First-principles data

UAs2O6 [C2/m] / r²SCAN+rVV10 / ΔEf: -2.16 eV per atom
Rb2Ag2ZrSeS3 [P1] / r²SCAN+rVV10 / ΔEf: -1.17 eV per atom
K2CuF5 [P4/mmm] / r²SCAN / ΔEf: -2.45 eV per atom
Hf4VS8Se2 [Cm] / HSE06+D3(BJ) (remark: doubtful: it includes the strain energy of another functional's geometry) / ΔEf: -1.63 eV per atom
UGeO4 [I41/a] / r²SCAN+U / ΔEf: -2.80 eV per atom
SnVS3 [Pnma] / r²SCAN+rVV10 / ΔEf: -0.80 eV per atom
Pt8Ag [P-31m] / SevenNet-l3i5 (machine-learned potential) / ΔEf: 0.01 eV per atom
ordered ZnTe0.8S0.2 [Imm2] / r²SCAN+rVV10 / ΔEf: -0.59 eV per atom
Zr3Pt2RhZn3 [P-62m] / r²SCAN+SOC / ΔEf: -0.82 eV per atom
Mg3Au6Cd [P21/m] / r²SCAN / ΔEf: -0.44 eV per atom
HfTeH2 [R-3m] / optB88-vdW / ΔEf: -0.55 eV per atom
Li2ZrO3 [C2/m] / r²SCAN / ΔEf: -2.92 eV per atom; vs measured: Li2ZrO3 (C2/c): formation enthalpy = -1777 kJ/mol (298.15 K, isoperibol solution calorimetry)
NiAl2Se4 [R-3m] / r²SCAN+rVV10 / ΔEf: -0.81 eV per atom
Mn9Fe2N8 [C2/m] / r²SCAN / ΔEf: -0.47 eV per atom
Mo3B2 [Immm] / r²SCAN / ΔEf: -0.31 eV per atom
Sc6WTe2 [P-62m] / r²SCAN / ΔEf: -0.59 eV per atom
RhGaSn3 [C2/m] / r²SCAN / ΔEf: -0.18 eV per atom
β′-TiCu4 / r²SCAN / ΔEf: -0.08 eV per atom; vs measured: TiCu4 (Pnma): formation enthalpy = -27.65 kJ/mol (calorimetry)
TaMo3S6Te2 [Cm] / PET-OMAD-S (machine-learned potential) (remark: doubtful: it includes the strain energy of another functional's geometry) / ΔEf: -0.83 eV per atom
Sc2SiSe [R-3m] / RPA@r²SCAN / ΔEf: -1.25 eV per atom
YSiGe [P6/mmm], superlattice period 2 + 2 / mBEEF (remark: doubtful: it includes the strain energy of another functional's geometry) / ΔEf: -0.45 eV per atom
Ag5(AsO4)Se [P4/nmm] / r²SCAN / ΔEf: -0.62 eV per atom
Y2Zn3In3 [Pmmm] / r²SCAN / ΔEf: -0.40 eV per atom
Mg2Sn4Te2SSe3 [Cm] / DFT-LDA (remark: doubtful: it includes the strain energy of another functional's geometry) / ΔEf: -0.60 eV per atom
La8Co3Pd2 [C2/m] / r²SCAN / ΔEf: -0.18 eV per atom
CrGeO4 [Cmmm] / r²SCAN+U / ΔEf: -1.96 eV per atom
Al4GeC4 [P63mc] / r²SCAN / ΔEf: -0.05 eV per atom
Mo4NbN4 [I4/m] / r²SCAN / ΔEf: -0.50 eV per atom
Hf2CO [P4/nmm] / SevenNet-0 (machine-learned potential) / ΔEf: -1.77 eV per atom
Hf5Cd4Al [P4/mmm] / HSE / ΔEf: -0.05 eV per atom
V3W3Cr2 [Immm] / r²SCAN / ΔEf: 0.00 eV per atom
TlAl3Te5 [R32] / r²SCAN / ΔEf: -0.56 eV per atom